Computed values

Q: What does r²SCAN+rVV10 give for AgLaSb2O5 (P422)?
A: The computed least direct gap is 1.13 eV.

Q: What does DFT (r2SCAN) give for SnCo (P63/mmc)?
A: The states at the Fermi level is 0.51 per eV per atom.

Task: estimate the AM05 result for V2NiCo3Si6 (Fmm2).
Answer: energy of formation -0.55 eV/atom

Task: estimate the r²SCAN+U result for Li3MnO4 (Pmn21) (at 300 K).
Answer: cubic forces at classical thermal displacements percent of harmonic 20, four phonon percent of heat carrying phonons scattering 8 and tunnelling percent of conductivity 3

Q: What does HSEsol give for InLa3O6 (R-3)?
A: The computed least direct gap is 5.05 eV, the computed band gap with spin-orbit coupling is 4.95 eV, the density is 6.35 g/cm³ and the energy above competing phases is 29 meV/atom.

Task: estimate the DFT (r2SCAN) result for InZn5Ba5 (P-6m2).
Answer: interband ε2 (0.5 eV) 48, interband ε2 (0.75 eV) 33, interband ε2 (1 eV) 34, interband ε2 (1.25 eV) 32, interband ε2 (1.5 eV) 22 and interband ε2 (2 eV) 11

Task: estimate the r²SCAN+rVV10 result for Ba3SbBO3 (P63/mmc).
Answer: rms displacement at 298 K (O, c) 0.132 Å and rms displacement at 298 K (O, perpendicular to c) 0.088 Å

Q: What does r²SCAN+U give for Li2FeCl4 (Imma)?
A: The mean electron mass is 19.00 m_e.

Task: estimate the r²SCAN+rVV10 result for amorphous Si0.58Ca0.42OxNy (N/(N+O) = 0.18) (remark: a learned potential made the glass; this method failed its lab check; its conductivities tend to be low).
Answer: Allen-Feldman thermal conductivity at 300 K 0.875 W/(m K) and thermal diffusivity at 300 K 0.428 mm²/s

Task: estimate the r²SCAN+U result for TiFeO3 (Cc).
Answer: energy of formation -2.57 eV/atom
In the lab, TiFeO3 (ilmenite, R-3) shows a formation enthalpy of -288.5 kcal/mol, or -2.502 eV/atom.

Q: What does DFT (r2SCAN) give for Ir2RuMn (P4/mmm)?
A: The sizes of spin moments (with spin-orbit coupling, Mn) is 3.28 μB and the sizes of spin moments (with spin-orbit coupling, Ru) is 0.66 μB.

Q: What does r²SCAN+U give for PuCsF4 (Pnma)?
A: The field gradient Vzz (Cs) is 8.21 ×10²¹ V/m², the field gradient's asymmetry (Cs) is 0.75, the quadrupole coupling size (Cs) is 0.681 MHz and the highest NQR line (Cs) is 0.137 MHz.

Q: What does DFT (r2SCAN) give for Mg3Cu2 (P4/mbm)?
A: The states at the Fermi level per eV per atom of its element (Cu 3d) is 0.041.

Task: estimate the DFT (PBEsol) result for an In substitutional on Pd in GaNiPdBa (R3m) (substitution level 1/8).
Answer: density of states within about 0.4 eV of the Fermi level 0.578 states/eV per atom

Task: estimate the r²SCAN with HSE06 band edges result for β-Ga2O3(001) with a TiNi2Ga overlayer (remark: this method failed its lab check).
Answer: electron barrier 0.05 eV and hole barrier 4.14 eV

Q: What does DFT (r2SCAN) give for MnCoN2 (I-42d)?
A: The states at the Fermi level per eV per atom of its element (Co 3d) is 0.56, the states at the Fermi level per eV per atom of its element (Mn 3d) is 0.24 and the states at the Fermi level per eV per atom of its element (N 2p) is 0.11.

Task: estimate the DFT (r2SCAN) result for GaHf4Si (P4/mcc).
Answer: states at the Fermi level per eV per atom of its element (Hf 5d) 0.70, states at the Fermi level per eV per atom of its element (Ga 4s) 0.014, states at the Fermi level per eV per atom of its element (Ga 4p) 0.27 and states at the Fermi level per eV per atom of its element (Si 3p) 0.12

Q: What does DFT (r2SCAN) give for tetragonal scheelite VBiO4?
A: The lowest optical phonon at the zone centre (negative if imaginary) is 55.44 cm⁻¹, the mean electronic relative permittivity is 6.457, the long-wavelength refractive index (mean over directions) is 2.541 and the birefringence (extraordinary less ordinary index) is -0.200.
As measured, VBiO4 (phase not stated) has a refractive index of 2.45 (single crystal, at 670 nm, mean refractive index).

Task: estimate the r²SCAN+rVV10 result for amorphous C64H36 at 1.970 g/cm³ (remark: a learned potential made the glass).
Answer: Young's modulus 170.946 GPa, mean coordination 3.335, mean bond length 1.464 Å, formation energy 0.215 eV/atom and pressure 6.732 GPa

Q: What does DFT (r2SCAN) give for Nb2Ru3Zn2 (C2/m)?
A: The resistivity times mean free path along worst axis is 26.4 ×10⁻¹⁶ Ω m².

Q: What does r²SCAN+rVV10 and r²SCAN give for ScAgTe2 (P-3m1)?
A: The strongest Raman line is 133 cm-1, the strongest Raman line percent of area is 77, the strongest Raman line efficiency is 13000 ×10⁻⁹ per cm per sr, the total Raman efficiency is 17000 ×10⁻⁹ per cm per sr and the mean electronic permittivity is 14.09.

Q: What does DFT (LDA) give for Na2CrO4 (R-3) (+1% biaxial strain in the (0001) plane)?
A: The volume is 14.2 Å³/atom.
Experiment gives unstrained Na2CrO4 (Cmcm) a volume of 13.84 Å³/atom (diffraction).

Task: estimate the r²SCAN+rVV10 result for cubic gallium arsenide (100) on a chalcopyrite CaGeN2(001) substrate.
Answer: work of separation 2.89 J/m², shortest distance across 1.98 Å and interface dipole 2.12 eV

Task: estimate the r²SCAN+rVV10 result for γ-Sr2GeSe4(010) on a tetragonal hafnium oxide (100) substrate, lattice match 2.
Answer: work of separation 0.809 J/m², shortest distance across 2.38 Å and interface dipole -0.413 eV